DFT results

[DFT (r2SCAN)] Sc4MgAl8 in #160: formation energy = -0.35 eV atom⁻¹
[MACE-MPA-0 (machine-learned potential)] TiWRuCu in #99: Hill shear modulus = 69.06 GPa, VRH-averaged elastic modulus E = 186.2 GPa, C11 = 279.6 GPa, C12 = 212.9 GPa, C13 = 157.4 GPa, C33 = 246.0 GPa
[DD-r2SCANH with spin-orbit coupling] Rb8(O2)Br6 in #139: computed electronic band gap = 5.45 eV
[HSE06@PBE] rock-salt BaTe in Fm-3m, at 2 GPa: computed electronic band gap = 2.02 eV
[G₀W₀@r2SCAN] orthorhombic perovskite ScAlO3: minimum direct gap from r²SCAN-based G₀W₀ = 7.82 eV, r2SCAN-based G0W0 direct–fundamental gap difference = 0.15 eV
[DFT (PBEsol)] chalcopyrite CuInTe2 (remark: without LO-TO splitting): ω_max(Γ) = 180 cm^-1
[r2SCAN+rVV10] CsGeIO6 in P312: shear modulus = 30 GPa, Young's modulus = 78 GPa
[PET-OMAD-S+D3(BJ) (machine-learned potential)] MoSTe, sheet, two layers, parallel, S over Te: bilayer E_bind per unit area = 0.736 J m⁻²
[r2SCAN+rVV10] RbNa3Pt2C4 in #164: net magnetization = 0.00 Bohr magnetons per atom
[HSE06 with spin-orbit coupling] Rb3Pb3BiO6 in #146: proportion of conduction band edge spin polarization along one axis, HSE06 hybrid functional = 50 %, conduction-band-edge spin splitting calculated with HSE06 = 46 meV, HSE06+SOC band gap = 2.18 eV, fraction of the valence-band-edge spin texture along a single axis (HSE06) = 43 %, VB-edge spin splitting Δv from HSE06 = 3 meV, Rashba parameter at the conduction band minimum (HSE06) = 0.61 eV Å
[HSE06@PBE] In2Ga2SSe3 in #156, under biaxial strain of +2% in the (0001) plane: computed electronic band gap = 0.85 eV
[phonons alone in r2SCAN, at 300 K] RhPdPb4 in #97: electron mean free path λ at room temperature (r2SCAN) = 3.8 nm
[PET-OMAD-S (machine-learned potential)] tetragonal PbTiO3 in #99, pressurized to 10 GPa: Hill shear modulus = 78.89 GPa, VRH-averaged elastic modulus E = 207.1 GPa, C11 = 346.9 GPa, C12 = 143.4 GPa, C13 = 129.3 GPa, C33 = 214.6 GPa [expt.: PbTiO3 (P4mm) at ambient pressure: Young's modulus = 81 GPa (298 K), C12 = 101 GPa (Brillouin scattering), C13 = 77 GPa (single crystal, Brillouin scattering), C33 = 60 GPa (single crystal, Brillouin scattering); PbTiO3 (tetragonal, P4mm) at ambient pressure: C11 = 237 GPa]
[MACE-MPA-0 (machine-learned potential)] Be in #194, under uniaxial strain of +2.4% in the [0001] direction, other dimensions fixed: E_strained − E_unstrained = 4.440 meV per atom, stress along the uniaxial loading direction (positive for tension) = 7.244 GPa
[hybrid DFT (HSE06)] MnSe in #129: computed min. direct gap = 3.01 eV [expt.: MnSe (F-43m): band gap = 3.4 eV (film)]
[PBE+D3(BJ)] alpha-GaGeTe, freestanding sheet, 1L: energy of cleavage = 0.32 J m⁻²